Simulation summary

Zr2N2Se (P63/mmc), N vacancy / r²SCAN with HSE06 band edges (remark: further charges may be stable) / ZPL of the conduction-band-to-defect transition (initial charge state +2): 0.69 eV / lattice relaxation energy for electron capture by the +2 charge state: 0.34 eV / average vibrational quantum for electron capture by a centre of charge +2: 40 meV / HR factor S, lower limit (e⁻ capture, charge state +2): 8.6 / classical NMP barrier (e⁻ capture, initial charge state +2): 0.09 eV / PL peak position for radiative electron capture by the +2 charge state: 0.35 eV
Ni3Sn (Fm-3m) / r²SCAN / volume-normalized absorption cross section of a small nanosphere in water (400–700 nm): 27 μm²/μm³ / volume-normalized absorption cross section of a small nanosphere in water (700–1350 nm): 7.3 μm²/μm³
K3Cu3P2 (R-3m), P = 4 GPa / PET-OMat-S+D3(BJ) (machine-learned potential) / lowest zone-center optical phonon frequency (negative if imaginary): 97.24 cm-1
P42/mnm TaO2(110) on Pnma Sr3SiO(010) / r²SCAN+rVV10 / minimum distance across the interface d_min: 1.90 Å
Li2RuTeO6 (Pnn2) / r²SCAN / n-type DOS effective mass: 4.4 mₑ / effective DOS Nc (T = 300 K): 2.3e+20 cm^-3 / energy difference from the first conduction band to the next with the same spin: 0.00 eV / separation between the spin-up and spin-down conduction band minima: 1.42 eV / hole effective mass: 2.5 mₑ / hole DOS mass mdh: 3.3 mₑ
delafossite PtCoO2 / HSE / mean atomic volume: 10.2 Å³ per atom
Ni2PuO6 (Pnnm) / HSE / largest magnitude of the magnetisation integrated over one Pu-centred atomic sphere: 1.54 Bohr magnetons / largest magnitude of the magnetisation integrated over one Ni-centred atomic sphere: 1.42 Bohr magnetons / largest magnitude of the magnetisation integrated over one O-centred atomic sphere: 0.16 Bohr magnetons
Li4TiTcO6 (C2) / r²SCAN / shortest Ti–O distance: 1.96 Å / shortest Tc–O distance: 2.01 Å / shortest Li–O distance: 2.06 Å
Mg3Al (I4/mmm) / r²SCAN / unscreened Drude plasma frequency ħω_p: 8.11 eV / lowest principal unscreened plasma frequency: 8.02 eV / lowest plasmon energy ħω_pl: 12.11 eV / −ε′/ε″ (633 nm): 2.1 / solar absorptance αs (opaque): 13 % / visible transmittance T_vis at a film thickness of 10 nm: 18 %
Li3NbO4 (P2/c), F dopant on an O site, on the 4g position, fractional coordinates 0.26, 0.14, 0.02 / r²SCAN with HSE06 band edges / (+/0) thermodynamic transition level above the valence band edge: 4.07 eV
CaGeO3 (C2/c) / r²SCAN / mean atomic volume: 14.1 Å³ per atom; vs measured: CaGeO3 (Pnma): volume = 10.32 Å³/atom (diffraction)
Sr3P4 (Fdd2) / r²SCAN+rVV10 / formation energy per atom: -1.16 eV atom⁻¹